Ni3(PO4)2 [P-1]
functional: r²SCAN+U
K/G: 2.33
longitudinal elastic wave velocity (vl): 6.02 km s⁻¹
transverse sound velocity: 3.15 km s⁻¹
average sound velocity: 3.52 km s⁻¹
Debye temperature TD: 473 K
theoretical minimum κL: 1.4 W/m·K

ordered PbZr0.2Ti0.8O3 [No. 35]
functional: r²SCAN
K/G: 1.82
longitudinal elastic wave velocity (vl): 4.33 km s⁻¹
transverse sound velocity: 2.44 km s⁻¹
average sound velocity: 2.72 km s⁻¹
Debye temperature TD: 341 K
theoretical minimum κL: 0.91 W/m·K

Cu12Ga3Zn [No. 123]
functional: r²SCAN
remark: metallic, and in good metals electrons carry most of the heat
K/G: 3.35
longitudinal elastic wave velocity (vl): 4.83 km s⁻¹
transverse sound velocity: 2.23 km s⁻¹
average sound velocity: 2.52 km s⁻¹
Debye temperature TD: 326 K
theoretical minimum κL: 0.98 W/m·K

WPt6Au [P4/mmm]
functional: r²SCAN
remark: metallic, and in good metals electrons carry most of the heat
K/G: 3.30
longitudinal elastic wave velocity (vl): 4.19 km s⁻¹
transverse sound velocity: 1.94 km s⁻¹
average sound velocity: 2.19 km s⁻¹
Debye temperature TD: 261 K
theoretical minimum κL: 0.72 W/m·K

C14H22Cu3O16S2 [P-1]
functional: r²SCAN+rVV10
K/G: 2.99
longitudinal elastic wave velocity (vl): 3.69 km s⁻¹
transverse sound velocity: 1.77 km s⁻¹
average sound velocity: 2.00 km s⁻¹
Debye temperature TD: 278 K
theoretical minimum κL: 0.88 W/m·K

Ca3La2O14Sb3 [No. 12]
functional: r²SCAN
remark: metallic, and in good metals electrons carry most of the heat
K/G: 1.79
longitudinal elastic wave velocity (vl): 6.72 km s⁻¹
transverse sound velocity: 3.80 km s⁻¹
average sound velocity: 4.23 km s⁻¹
Debye temperature TD: 526 K
theoretical minimum κL: 1.4 W/m·K

Al2MnMo [No. 99]
functional: r²SCAN
remark: metallic, and in good metals electrons carry most of the heat
K/G: 1.35
longitudinal elastic wave velocity (vl): 7.16 km s⁻¹
transverse sound velocity: 4.37 km s⁻¹
average sound velocity: 4.83 km s⁻¹
Debye temperature TD: 602 K
theoretical minimum κL: 1.6 W/m·K

Co2Ir [No. 63]
functional: r²SCAN
remark: metallic, and in good metals electrons carry most of the heat
K/G: 2.46
longitudinal elastic wave velocity (vl): 5.15 km s⁻¹
transverse sound velocity: 2.65 km s⁻¹
average sound velocity: 2.96 km s⁻¹
Debye temperature TD: 384 K
theoretical minimum κL: 1.1 W/m·K

AlZnZr3 [No. 63]
functional: r²SCAN
remark: metallic, and in good metals electrons carry most of the heat
K/G: 2.97
longitudinal elastic wave velocity (vl): 5.07 km s⁻¹
transverse sound velocity: 2.44 km s⁻¹
average sound velocity: 2.74 km s⁻¹
Debye temperature TD: 301 K
theoretical minimum κL: 0.75 W/m·K

Ba3IrC4 [C2/m]
functional: r²SCAN
remark: metallic, and in good metals electrons carry most of the heat
K/G: 2.81
longitudinal elastic wave velocity (vl): 3.38 km s⁻¹
transverse sound velocity: 1.66 km s⁻¹
average sound velocity: 1.86 km s⁻¹
Debye temperature TD: 198 K
theoretical minimum κL: 0.47 W/m·K

Al5AsRu6 [No. 71]
functional: r²SCAN
remark: metallic, and in good metals electrons carry most of the heat
K/G: 1.88
longitudinal elastic wave velocity (vl): 6.74 km s⁻¹
transverse sound velocity: 3.76 km s⁻¹
average sound velocity: 4.19 km s⁻¹
Debye temperature TD: 526 K
theoretical minimum κL: 1.4 W/m·K

Mn2RuRh [P4/mmm]
functional: r²SCAN
remark: metallic, and in good metals electrons carry most of the heat
K/G: 2.00
longitudinal elastic wave velocity (vl): 5.85 km s⁻¹
transverse sound velocity: 3.21 km s⁻¹
average sound velocity: 3.58 km s⁻¹
Debye temperature TD: 445 K
theoretical minimum κL: 1.2 W/m·K

Al8Fe4Ho [No. 139]
functional: r²SCAN
remark: metallic, and in good metals electrons carry most of the heat
K/G: 1.34
longitudinal elastic wave velocity (vl): 6.73 km s⁻¹
transverse sound velocity: 4.11 km s⁻¹
average sound velocity: 4.54 km s⁻¹
Debye temperature TD: 554 K
theoretical minimum κL: 1.4 W/m·K

barium zirconate (BaZrO3) [No. 140]
functional: r²SCAN
K/G: 1.63
longitudinal elastic wave velocity (vl): 6.85 km s⁻¹
transverse sound velocity: 3.98 km s⁻¹
average sound velocity: 4.41 km s⁻¹
Debye temperature TD: 534 K
theoretical minimum κL: 1.4 W/m·K
lab value: BaZrO3 (Pm-3m): Debye temperature = 544 K (from elastic constants, ultrasonic pulse echo)

LaMgPt2Ga [I-4m2]
functional: r²SCAN
remark: metallic, and in good metals electrons carry most of the heat
K/G: 4.78
longitudinal elastic wave velocity (vl): 3.68 km s⁻¹
transverse sound velocity: 1.49 km s⁻¹
average sound velocity: 1.68 km s⁻¹
Debye temperature TD: 184 K
theoretical minimum κL: 0.50 W/m·K

GaCrSbO6 [P42nm]
functional: r²SCAN+U
K/G: 2.35
longitudinal elastic wave velocity (vl): 7.70 km s⁻¹
transverse sound velocity: 4.01 km s⁻¹
average sound velocity: 4.49 km s⁻¹
Debye temperature TD: 614 K
theoretical minimum κL: 1.8 W/m·K

BaPdTe [No. 109]
functional: r²SCAN+rVV10
K/G: 2.34
longitudinal elastic wave velocity (vl): 3.63 km s⁻¹
transverse sound velocity: 1.90 km s⁻¹
average sound velocity: 2.12 km s⁻¹
Debye temperature TD: 205 K
theoretical minimum κL: 0.44 W/m·K

LaPdY [No. 14]
functional: r²SCAN
remark: metallic, and in good metals electrons carry most of the heat
K/G: 3.23
longitudinal elastic wave velocity (vl): 3.28 km s⁻¹
transverse sound velocity: 1.54 km s⁻¹
average sound velocity: 1.73 km s⁻¹
Debye temperature TD: 168 K
theoretical minimum κL: 0.38 W/m·K

AlLa2Rh2 [No. 64]
functional: r²SCAN
remark: metallic, and in good metals electrons carry most of the heat
K/G: 4.88
longitudinal elastic wave velocity (vl): 3.72 km s⁻¹
transverse sound velocity: 1.49 km s⁻¹
average sound velocity: 1.69 km s⁻¹
Debye temperature TD: 179 K
theoretical minimum κL: 0.47 W/m·K

B2IrLa2N2Ni [No. 115]
functional: r²SCAN
remark: metallic, and in good metals electrons carry most of the heat
K/G: 2.12
longitudinal elastic wave velocity (vl): 5.73 km s⁻¹
transverse sound velocity: 3.08 km s⁻¹
average sound velocity: 3.44 km s⁻¹
Debye temperature TD: 430 K
theoretical minimum κL: 1.2 W/m·K

U2Ni2In [P4/mbm]
functional: r²SCAN
remark: metallic, and in good metals electrons carry most of the heat
K/G: 2.86
longitudinal elastic wave velocity (vl): 3.56 km s⁻¹
transverse sound velocity: 1.74 km s⁻¹
average sound velocity: 1.95 km s⁻¹
Debye temperature TD: 215 K
theoretical minimum κL: 0.54 W/m·K

S8TlV5 [No. 8]
functional: r²SCAN
K/G: 1.63
longitudinal elastic wave velocity (vl): 5.10 km s⁻¹
transverse sound velocity: 2.96 km s⁻¹
average sound velocity: 3.29 km s⁻¹
Debye temperature TD: 371 K
theoretical minimum κL: 0.88 W/m·K

Cu4Sr3Zn2 [No. 12]
functional: r²SCAN
remark: metallic, and in good metals electrons carry most of the heat
K/G: 2.66
longitudinal elastic wave velocity (vl): 3.48 km s⁻¹
transverse sound velocity: 1.74 km s⁻¹
average sound velocity: 1.96 km s⁻¹
Debye temperature TD: 207 K
theoretical minimum κL: 0.49 W/m·K

Mn4FeGa [C2/m]
functional: r²SCAN
remark: metallic, and in good metals electrons carry most of the heat
K/G: 1.41
longitudinal elastic wave velocity (vl): 5.17 km s⁻¹
transverse sound velocity: 3.12 km s⁻¹
average sound velocity: 3.45 km s⁻¹
Debye temperature TD: 434 K
theoretical minimum κL: 1.1 W/m·K

Al5C3N [No. 194]
functional: r²SCAN
K/G: 1.45
longitudinal elastic wave velocity (vl): 10.6 km s⁻¹
transverse sound velocity: 6.35 km s⁻¹
average sound velocity: 7.03 km s⁻¹
Debye temperature TD: 939 K
theoretical minimum κL: 2.6 W/m·K

CRu2Si2Y2 [No. 12]
functional: r²SCAN
remark: metallic, and in good metals electrons carry most of the heat
K/G: 1.78
longitudinal elastic wave velocity (vl): 6.17 km s⁻¹
transverse sound velocity: 3.50 km s⁻¹
average sound velocity: 3.89 km s⁻¹
Debye temperature TD: 453 K
theoretical minimum κL: 1.1 W/m·K

Au2CaY3 [No. 26]
functional: r²SCAN
remark: metallic, and in good metals electrons carry most of the heat
K/G: 2.76
longitudinal elastic wave velocity (vl): 3.53 km s⁻¹
transverse sound velocity: 1.74 km s⁻¹
average sound velocity: 1.96 km s⁻¹
Debye temperature TD: 194 K
theoretical minimum κL: 0.43 W/m·K

chromium tritelluride (CrTe3) [No. 14]
functional: r²SCAN+rVV10
K/G: 1.81
longitudinal elastic wave velocity (vl): 2.80 km s⁻¹
transverse sound velocity: 1.58 km s⁻¹
average sound velocity: 1.76 km s⁻¹
Debye temperature TD: 170 K
theoretical minimum κL: 0.35 W/m·K

CuNi2O6Te [No. 1]
functional: r²SCAN+U
K/G: 2.55
longitudinal elastic wave velocity (vl): 6.37 km s⁻¹
transverse sound velocity: 3.23 km s⁻¹
average sound velocity: 3.63 km s⁻¹
Debye temperature TD: 492 K
theoretical minimum κL: 1.5 W/m·K

C14 Laves phase Re2Tm
functional: r²SCAN
remark: metallic, and in good metals electrons carry most of the heat
K/G: 3.52
longitudinal elastic wave velocity (vl): 4.32 km s⁻¹
transverse sound velocity: 1.96 km s⁻¹
average sound velocity: 2.21 km s⁻¹
Debye temperature TD: 251 K
theoretical minimum κL: 0.67 W/m·K

Y4AsP3 [Cmmm]
functional: r²SCAN
remark: metallic, and in good metals electrons carry most of the heat
K/G: 1.40
longitudinal elastic wave velocity (vl): 6.06 km s⁻¹
transverse sound velocity: 3.66 km s⁻¹
average sound velocity: 4.05 km s⁻¹
Debye temperature TD: 422 K
theoretical minimum κL: 0.91 W/m·K

Ba2NiAuN [P4/mmm]
functional: r²SCAN
remark: metallic, and in good metals electrons carry most of the heat
K/G: 2.13
longitudinal elastic wave velocity (vl): 3.65 km s⁻¹
transverse sound velocity: 1.96 km s⁻¹
average sound velocity: 2.19 km s⁻¹
Debye temperature TD: 227 K
theoretical minimum κL: 0.51 W/m·K